The electron affinity of tin is 1.11 eV.

What is the electron affinity of antimony? It is 1.05 eV.

The element tellurium has an electron affinity of 1.97 eV.

Iodine's electron affinity is 3.06 eV.

Xenon has no positive electron affinity: its atomic anion is unbound.

The measured electron affinity of cesium is 0.47 eV.

For barium, the electron affinity is 0.14 eV.

For lanthanum, the electron affinity is 0.56 eV.

The measured electron affinity of cerium is 0.60 eV.

The element praseodymium has an electron affinity of 0.11 eV.